According to r2SCAN, Sc6AsS5 (C2/m) has an energy above the convex hull of 12 meV/atom, a cohesive energy of the solid of 5.51 eV/atom, a density of states at the Fermi energy of 0.50 per eV per atom, a γ_bare of 14.0 mJ/(mol K²) and a crystallographic density D_x of 3.85 g/cc.
At the r2SCAN level, BaCoP2Ru (No. 119) shows an energy above the convex hull of 6 meV/atom, a cohesive energy of the solid of 4.93 eV/atom, a density of states at the Fermi energy of 0.32 per eV per atom, a γ_bare of 3.80 mJ/(mol K²) and a crystallographic density D_x of 6.34 g/cc.
At the r2SCAN+rVV10 level, Ba4Br2SnTe (No. 10) shows an energy above the convex hull of 51 meV/atom, a cohesive energy of the solid of 3.96 eV/atom, a density of states at the Fermi energy of 0.17 per eV per atom, a γ_bare of 3.20 mJ/(mol K²), a crystallographic density D_x of 4.78 g/cc and an E_form (SOC) of -1.730 eV/atom.
At the r2SCAN level, Ni5Si3Y2 (No. 72) shows an energy above the convex hull of 42 meV/atom, a cohesive energy of the solid of 5.26 eV/atom, a density of states at the Fermi energy of 0.56 per eV per atom, a γ_bare of 13.2 mJ/(mol K²) and a crystallographic density D_x of 6.31 g/cc.
At the r2SCAN level, Ba2Ag4In5 (Fmmm) shows an energy above the convex hull of 71 meV/atom, a cohesive energy of the solid of 2.83 eV/atom, a density of states at the Fermi energy of 0.44 per eV per atom, a γ_bare of 11.3 mJ/(mol K²) and a crystallographic density D_x of 7.22 g/cc.
At the r2SCAN level, BGaIr2Y (No. 63) shows an energy above the convex hull of 61 meV/atom, a cohesive energy of the solid of 6.26 eV/atom, a density of states at the Fermi energy of 0.39 per eV per atom, a γ_bare of 4.55 mJ/(mol K²), a crystallographic density D_x of 11.29 g/cc and an E_form (SOC) of -0.771 eV/atom.
According to r2SCAN, Ni5Cu3 (Cmmm) has an energy above the convex hull of 63 meV/atom, a cohesive energy of the solid of 4.31 eV/atom, a density of states at the Fermi energy of 0.77 per eV per atom, a γ_bare of 14.48 mJ/(mol K²) and a crystallographic density D_x of 9.30 g/cc.
At the r2SCAN level, Ba2CuZn (No. 38) shows an energy above the convex hull of 56 meV/atom, a cohesive energy of the solid of 2.43 eV/atom, a density of states at the Fermi energy of 0.78 per eV per atom, a γ_bare of 7.36 mJ/(mol K²) and a crystallographic density D_x of 4.81 g/cc.
According to r2SCAN+rVV10, AuGaTe2 (Ibam) has an energy above the convex hull of 3 meV/atom, a cohesive energy of the solid of 3.22 eV/atom, a density of states at the Fermi energy of 0.006 per eV per atom, a γ_bare of 0.056 mJ/(mol K²), a crystallographic density D_x of 7.56 g/cc and an E_form (SOC) of -0.235 eV/atom.
At the r2SCAN level, Ba5Ga2Ge7 (No. 12) shows an energy above the convex hull of 1 meV/atom, a cohesive energy of the solid of 3.72 eV/atom, a density of states at the Fermi energy of 0.31 per eV per atom, a γ_bare of 10.1 mJ/(mol K²) and a crystallographic density D_x of 5.48 g/cc.
At the r2SCAN level, BaIr8P4 (No. 87) shows an energy above the convex hull of 29 meV/atom, a cohesive energy of the solid of 6.16 eV/atom, a density of states at the Fermi energy of 0.35 per eV per atom, a γ_bare of 10.8 mJ/(mol K²), a crystallographic density D_x of 13.98 g/cc and an E_form (SOC) of -0.560 eV/atom.
According to r2SCAN, CoGeMnV (No. 216) has an energy above the convex hull of 157 meV/atom, a cohesive energy of the solid of 4.29 eV/atom, a density of states at the Fermi energy of 0.48 per eV per atom, a γ_bare of 4.48 mJ/(mol K²) and a crystallographic density D_x of 8.29 g/cc.
At the r2SCAN level, Cu2InS3 (Fdd2) shows an energy above the convex hull of 0.0 meV/atom, a cohesive energy of the solid of 3.71 eV/atom, a density of states at the Fermi energy of 0.45 per eV per atom, a γ_bare of 6.42 mJ/(mol K²) and a crystallographic density D_x of 4.73 g/cc.
According to r2SCAN+rVV10, Au2CuLa4Sb8 (No. 121) has an energy above the convex hull of 21 meV/atom, a cohesive energy of the solid of 4.30 eV/atom, a density of states at the Fermi energy of 0.39 per eV per atom, a γ_bare of 13.8 mJ/(mol K²), a crystallographic density D_x of 8.12 g/cc and an E_form (SOC) of -0.904 eV/atom.
According to r2SCAN, Mo5Sb4 (No. 87) has an energy above the convex hull of 55 meV/atom, a cohesive energy of the solid of 4.20 eV/atom, a density of states at the Fermi energy of 0.56 per eV per atom, a γ_bare of 11.97 mJ/(mol K²), a crystallographic density D_x of 9.01 g/cc and an E_form (SOC) of 0.058 eV/atom.
According to r2SCAN, GdGeNi (No. 62) has an energy above the convex hull of 0.0 meV/atom, a cohesive energy of the solid of 4.95 eV/atom, a density of states at the Fermi energy of 0.64 per eV per atom, a γ_bare of 4.50 mJ/(mol K²) and a crystallographic density D_x of 8.87 g/cc.
According to r2SCAN, AuGa4La5 (No. 123) has an energy above the convex hull of 72 meV/atom, a cohesive energy of the solid of 4.10 eV/atom, a density of states at the Fermi energy of 0.68 per eV per atom, a γ_bare of 16.0 mJ/(mol K²), a crystallographic density D_x of 7.25 g/cc and an E_form (SOC) of -0.663 eV/atom.
At the r2SCAN level, A15 Nb3Pb (No. 223) shows an energy above the convex hull of 34 meV/atom, a cohesive energy of the solid of 5.50 eV/atom, a density of states at the Fermi energy of 1.49 per eV per atom, a γ_bare of 14.04 mJ/(mol K²), a crystallographic density D_x of 10.53 g/cc and an E_form (SOC) of 0.024 eV/atom. Experiment gives Nb3Pb (Pm-3n) a formation enthalpy of -41.6 kJ/mol (high-temperature direct synthesis calorimetry).
At the r2SCAN level, SrAg2GaS4 (I-42m) shows an energy above the convex hull of 11 meV/atom, a cohesive energy of the solid of 3.72 eV/atom, a density of states at the Fermi energy of 0.42 per eV per atom, a γ_bare of 8.00 mJ/(mol K²) and a crystallographic density D_x of 4.78 g/cc.
According to r2SCAN, CuNbNi (No. 44) has an energy above the convex hull of 68 meV/atom, a cohesive energy of the solid of 5.07 eV/atom, a density of states at the Fermi energy of 0.53 per eV per atom, a γ_bare of 3.75 mJ/(mol K²) and a crystallographic density D_x of 9.02 g/cc.
At the r2SCAN level, AsCrRh5 (No. 123) shows an energy above the convex hull of 94 meV/atom, a cohesive energy of the solid of 5.01 eV/atom, a density of states at the Fermi energy of 0.79 per eV per atom, a γ_bare of 13.02 mJ/(mol K²) and a crystallographic density D_x of 10.58 g/cc.
According to r2SCAN, Fe6Hf5Sc (No. 71) has an energy above the convex hull of 95 meV/atom, a cohesive energy of the solid of 5.42 eV/atom, a density of states at the Fermi energy of 0.19 per eV per atom, a γ_bare of 5.3 mJ/(mol K²), a crystallographic density D_x of 11.63 g/cc and an E_form (SOC) of -0.110 eV/atom.
According to r2SCAN, Fe2W (No. 227) has an energy above the convex hull of 141 meV/atom, a cohesive energy of the solid of 5.62 eV/atom, a density of states at the Fermi energy of 0.94 per eV per atom, a γ_bare of 6.63 mJ/(mol K²), a crystallographic density D_x of 12.76 g/cc and an E_form (SOC) of 0.148 eV/atom.
At the r2SCAN level, LiSr3RhO6 (R-3c) shows an energy above the convex hull of 0.0 meV/atom, a cohesive energy of the solid of 4.98 eV/atom, a density of states at the Fermi energy of 0.20 per eV per atom, a γ_bare of 5.3 mJ/(mol K²) and a crystallographic density D_x of 5.27 g/cc.